Simulation summary

Crystal, Space group, System, Functional, Result, experiment
Y3ZnGa2, No. 63, -, r2SCAN, site magnetic moment (max.) 0.12 μB; spontaneous magnetization 0.08 T; abs((N_↑ − N_↓)/(N_↑ + N_↓)) at E_F 24 %; energy of the lowest non-ferromagnetic order relative to the ferromagnetic state 6 meV per magnetic atom, -
Co2MnAl, Fm-3m, -, r2SCAN, E_f -0.36 eV atom⁻¹, "Co2MnAl (alloy, Pm-3m): formation enthalpy = -110.4 kJ/mol (298 K, high-temperature direct synthesis calorimetry)"
MgZnO2, Pmc21, "(010) surface, ending in ZnO over MgO, from the bulk band edges", r2SCAN, E_vac − E_CBM 3.99 eV, -
BaLaNi2, No. 38, -, r2SCAN, C_abs/V of a small sphere in water (400–700 nm) 18 μm²/μm³; C_abs/V of a small sphere in water (700–1350 nm) 6.1 μm²/μm³, -
Ba2Ni2Cu, No. 71, -, r2SCAN, barium electric field gradient (V_zz) 5.60 ×10²¹ V/m²; Ba quadrupolar asymmetry parameter η_Q 0.59; magnitude of C_Q(Ba) 32.0 MHz; highest-frequency Ba NQR line 16.9 MHz; nickel electric field gradient (V_zz) -3.58 ×10²¹ V/m²; Ni quadrupolar asymmetry parameter η_Q 0.99, -
Zn9O8(OH)F, No. 62, -, HSE06+D3, calculated direct band gap 2.71 eV; density 5.60 g cm⁻³; energy above the convex hull of competing phases 9 meV per atom, -
CaAg2Sn3, No. 191, lattice fixed to that of BaAg2Sn3, BLYP, DOS within ~0.2 eV of E_F 0.468 states/eV per atom, -
monoclinic Zn2V2O7(021) on tetragonal InGaSb2(100) [zincblende (110)], -, -, r2SCAN+rVV10, work of separation per unit area 0.804 J/m^2; shortest distance across the interface 1.93 Å; interfacial dipole 0.741 eV, -
La2ScRh4Si3, P-4m2, -, r2SCAN, bulk modulus K 138 GPa, -
Ca2IrGe2, C2/m, -, r2SCAN, real part of the dielectric function at 633 nm 6.6; Im(ε) at 633 nm 14, -
CsKCd2As2, No. 99, -, PBEsol, single-crystal elastic constant C33 24.21 GPa; single-crystal elastic constant C44 8.61 GPa; Poisson's ratio (Voigt–Reuss–Hill average) 0.248; longitudinal sound speed in the polycrystalline material 2.783 km/s; transverse wave speed c_T in a polycrystalline solid 1.611 km/s; Debye temperature from elastic constants 172.6 K, -
YAsP4, No. 11, absolute temperature 300 K, r2SCAN, lattice thermal conductivity along the a axis 6.6 W/mK; κ_lat (b axis) 9.0 W/mK; lattice thermal conductivity along the c axis 9.1 W/mK, -
RbSrHgBr5, No. 15, -, r2SCAN+rVV10, energy above the convex hull 69 meV per atom; cohesive energy per atom 2.93 eV atom⁻¹; density 4.25 g cm⁻³; formation energy with SOC -1.565 eV atom⁻¹, -
Sr2YPt4Sn3, No. 115, -, r2SCAN, real part of the dielectric function at 633 nm -1.9; Im(ε) at 633 nm 11, -
A15 trimolybdenum silicide, No. 223, -, PBEsol, atomic volume 14.4 Å3/atom, volume = 14.58 Å³/atom (diffraction)
Ga11SiO18, No. 8, -, r2SCAN, minimum ħω_p over polarizations 2.51 eV; intermediate-to-maximum principal plasma frequency ratio 0.97; solar absorptance α_s (flat surface) 73 %; visible light transmittance of a film 10 nm thick 98 %; −Re(ε)/Im(ε) at a wavelength of 633 nm 0.00; reflectivity at 633 nm 2 %, -
MgCdSn2P4, I-4, holes, r2SCAN+SOC, Seebeck coefficient at 900 K and a carrier concentration of 1e+18 cm⁻³ 712 μV K⁻¹; Seebeck coefficient at 900 K and a carrier concentration of 1e+19 cm⁻³ 515 μV K⁻¹; Seebeck coefficient at 900 K and a carrier concentration of 1e+20 cm⁻³ 320 μV K⁻¹; Seebeck coefficient at 900 K and a carrier concentration of 1e+21 cm⁻³ 142 μV K⁻¹, -
Na3ReO4(OH)2, P21/m, -, r2SCAN, atomic volume 11.5 Å3/atom, -
ScMgAu2Ga2, No. 164, -, r2SCAN, interband part of Im ε(ω) at a photon energy of 3 eV 15; interband part of Im ε(ω) at a photon energy of 5 eV 6.7, -
CaI4, P-1, -, r2SCAN+rVV10, average Bader volume of Ca 15.0 Å^3; average Bader volume of I 45.7 Å^3, -
Cd4BeSe5, No. 82, -, r2SCAN+SOC, Seebeck coefficient S of the undoped material at 900 K -576 μV K⁻¹, -
Ba2PdScO6, Fm-3m, -, HSE06, highest Pd on-site moment magnitude within atom-centered spheres 0.26 μB; highest O on-site moment magnitude within atom-centered spheres 0.12 μB, -
iron orthotantalate, No. 12, -, r2SCAN, mean local plus induced spin moment per Fe atom 4.85 μB, -
Ru3Si, No. 225, -, r2SCAN+rVV10, DOS within ~0.2 eV of E_F 0.909 states/eV per atom; average Fermi velocity 2.737 10⁵ m/s; spin polarisation in the vicinity of the Fermi level 28.93 %; highest spin moment of any atom 1.712 μB, -